{"formula": "iron monoboride (FeB)", "sg": "Pnma, No. 62", "case": "magnetic configuration: parallel", "xc": "PBEsol+SOC", "largest atomic spin magnetic moment [Bohr magnetons]": 1.164, "magnitude of the largest atomic orbital magnetic moment [Bohr magnetons]": 0.034, "experiment": "FeB (Pnma): ordered moment = 1.1 μB (for Fe, 4 K, magnetisation)"}
{"formula": "W3ReSSe7", "sg": "Pm, No. 6", "xc": "HSE06", "largest atomic spin magnetic moment [Bohr magnetons]": 0.564}